AsNb3Si5 (space group C2, monoclinic) by r2SCAN+rVV10 → energy of formation -0.52 eV per atom
K2Cd(CN)4 (space group Fd-3m) by LDA → energy of formation -0.01 eV per atom
Cl9Cr2In3 (space group P63/mmc, hexagonal) by r2SCAN+U+rVV10 → energy of formation -1.23 eV per atom
AgNiSc2 (space group P4/mmm, tetragonal) by r2SCAN → energy of formation -0.36 eV per atom
Ge3Ti2Zr2 (space group C2/m, monoclinic) by SCAN (remark: doubtful: it includes the strain energy of another functional's geometry) → energy of formation -0.44 eV per atom
Ca2GeS3 (space group P-3m1, trigonal) by r2SCAN → energy of formation -1.64 eV per atom
Ca5La (space group P-6m2) by r2SCAN → energy of formation 0.01 eV per atom
CuIrSi2 (space group C2/m, monoclinic) by r2SCAN → energy of formation -0.39 eV per atom
PbS4Sr3 (space group Pm-3m, cubic) by LDA → energy of formation -2.03 eV per atom
BaCuN (space group P42/mmc, tetragonal) by r2SCAN → energy of formation -0.39 eV per atom
AgCu3In5 (space group I-4m2, tetragonal) by LDA → energy of formation 0.06 eV per atom
Ag3NaTe4V (space group P-43m, cubic) by SevenNet-l3i5 (machine-learned potential) → energy of formation -0.31 eV per atom
MgGa2S3Te (space group P1) by PBEsol → energy of formation -0.79 eV per atom
C6H12N2S4 (space group P-1) by PBEsol+D3 (remark: doubtful: it includes the strain energy of another functional's geometry) → energy of formation -0.17 eV per atom
Re2O7 (dirhenium heptoxide) (space group P212121, orthorhombic) by revTPSS (remark: it relaxed far from the starting structure) → energy of formation -1.42 eV per atom [experimental value: formation enthalpy -1240 kJ/mol, or -1.428 eV per atom]
ordered Mg1.5Zn0.5ScAu (space group P-4m2, tetragonal) by PBEsol → energy of formation -0.50 eV per atom
GeTa2 (space group Pnma, orthorhombic) by r2SCAN → energy of formation -0.38 eV per atom
Al2Au4MgY (space group R-3m, rhombohedral) by r2SCAN → energy of formation -0.64 eV per atom
LiSbS (space group P21/m) by r2SCAN → energy of formation -0.84 eV per atom
Pd3Se4U (space group Pm-3n, cubic) by r2SCAN → energy of formation -0.82 eV per atom
MgS4Sm2 (space group Fd-3m, cubic) by r2SCAN → energy of formation -2.14 eV per atom
NaAg2Np3S8 (space group R3m) by r2SCAN+rVV10 → energy of formation -1.30 eV per atom
Li2PbSe3 (space group Imm2) by SG4 → energy of formation -0.60 eV per atom
GeMn2PrSi (space group Cmcm, orthorhombic) by PBEsol (remark: doubtful) → energy of formation -0.53 eV per atom
Ge4Li3Rh8Zn (space group I4/mmm, tetragonal) by PBEsol → energy of formation -0.50 eV per atom
ordered Sn0.25Ge0.75 (space group P-4m2, tetragonal) by mBEEF → energy of formation 0.06 eV per atom
Ag2GaGeO6Y (space group C2, monoclinic) by r2SCAN → energy of formation -1.84 eV per atom
beta-sodium tetrahydroborate (space group P42/nmc, tetragonal) by revTPSS → energy of formation -0.34 eV per atom [experimental value: NaBH4 (Fm-3m): formation enthalpy -188.6 kJ/mol, or -0.3258 eV/atom (298 K)]
AuF2Na (space group P63/mmc, hexagonal) by PBEsol → energy of formation -1.43 eV per atom
AlFeMnPt (space group F-43m, cubic) by PBEsol → energy of formation -0.41 eV per atom
ordered In0.4Ga0.6As0.6Sb0.4 (space group Imm2, orthorhombic) by PBEsol → energy of formation -0.16 eV per atom
ordered Mg0.4Zn0.6Se0.6Te0.4 (space group R3m, rhombohedral) by PBEsol → energy of formation -0.71 eV per atom